Formula & Symmetry & Theory & Result & measured \\
\hline
Zn2Ba6N & P21/c, monoclinic & r2SCAN & electrons per atom (filled shells, Ba 5p) 6.0; band centre from the Fermi level (filled shells, Ba 5p) -14.33 eV; electrons per atom (filled shells, Zn 3d) 10; band centre from the Fermi level (filled shells, Zn 3d) -7.19 eV; electrons per atom (filled shells, N 2p) 4.8; band centre from the Fermi level (filled shells, N 2p) -2.18 eV & - \\
GdIr2 & Fd-3m & PBE & energy of formation -0.78 eV/atom & formation enthalpy = -210 kJ/mol, or -0.71 eV/atom (powder, direct synthesis calorimetry) \\